What is the electron affinity of dysprosium? It is 0.015 eV. Ytterbium has no positive electron affinity: its atomic anion is unbound. The electron affinity of lutetium is 0.24 eV. Hafnium has an electron affinity of 0.18 eV.